Computed values

Crystal; Space group; Case; Method; Remark; Volume [Å^3/atom]; expt.
NbAu2Zn3 intermetallic; P4/mmm; -; r2SCAN meta-GGA; -; 15.7; -
Mg12Cd5GaSe6S12; Cm; -; HSEsol; -; 24.1; -
YP5; P21/m; +2% uniaxial strain along [100]; HSE06 hybrid DFT; -; 20.4; -
Mn2Co2NiRhAl2; P-4m2; -; r2SCAN meta-GGA; -; 12.2; -
MnCuGaAl intermetallic; Pmmm; -; r2SCAN meta-GGA; -; 13.4; -
BaMgRuIn2 intermetallic; P4/mmm; -; r2SCAN meta-GGA; -; 27.5; -
Cu2AuIn intermetallic; P4/mmm; -; SCAN+rVV10; -; 14.9; -
Nb3Pt5; P4/mmm; -; PET-OMat-S (machine-learned potential); -; 16.3; -
Ag3Sb; Pmmn; +1.5% biaxial strain in the (010) plane; r²SCAN+SOC; -; 19.7; unstrained Ag3Sb (Pmmn): volume 19.03 Å³/atom (diffraction)
Ag3NbSe2S2; F-43m; -; HSE06 hybrid DFT; -; 29.8; -
scandium bismuth sulfide Sc5Bi3S; P6_3/mcm; -; r2SCAN meta-GGA; -; 22.5; -
BaRu6O12; I4/m; -; r2SCAN meta-GGA; -; 12.2; -
GaVO4; Cmcm; -0.75% uniaxial strain along [100]; r2SCAN meta-GGA; -; 11.5; -
FeGeOTe; P4/nmm; -; r2SCAN meta-GGA; -; 18.3; -
niobium sulfide Nb3S4; P6_3/m; -; r2SCAN meta-GGA; -; 19.5; -
BaAgAuBi2 intermetallic; P2_1/m; -; r²SCAN+rVV10; -; 28.5; -
Au4In7Sn intermetallic; P-43m; -; HSE06 hybrid DFT; -; 23.9; -
Fe3GaAl2 intermetallic; P4/mmm; -2.4% biaxial strain in the (001) plane; HSE06 hybrid DFT; -; 12.5; -
tetragonal TlF; P4/nmm; -; rev-vdW-DF2; -; 23.2; volume 21.91 Å³/atom (diffraction)
CuZnGa4 intermetallic; I4/mcm; -; r2SCAN meta-GGA; -; 16.0; -
magnesium rhodium antimonide MgRhSb; F-43m; -; r2SCAN meta-GGA; -; 19.9; -
Ru2Co2Cu2AlGa; P4mm; 1 + 1 superlattice; r2SCAN meta-GGA; doubtful; 12.3; -
Al2WSiON4; P3m1; -; r²SCAN+rVV10; -; 10.3; -
barium zinc chromium oxide BaZnCr2O8; R-3; -; r2SCAN meta-GGA; -; 13.3; -
FePt0.25Pd0.75; P4/mmm; chemically disordered alloy; r2SCAN meta-GGA; -; 13.8; -
Hf3Rh2Ga3; P-62m; -; r2SCAN meta-GGA; -; 17.6; -
Mg7Li intermetallic; P-6m2; -; r2SCAN meta-GGA; -; 22.0; -
Au3Sn6Bi2Sb; C2/m; -; GGA-PBEsol; -; 25.8; -
tantalum molybdenum selenide Ta4MoSe10; Cm; -; r²SCAN+rVV10; -; 21.9; -
YIr intermetallic; Cmcm; -; r2SCAN meta-GGA; -; 21.7; YIr (Pm-3m): volume 19.65 Å³/atom (diffraction)
In3GaAl2N6; P3m1; -; PET-OMAD-S (machine-learned potential); -; 13.1; -
CdZn2S3; Cm; -; GGA-PBEsol; -; 21.0; -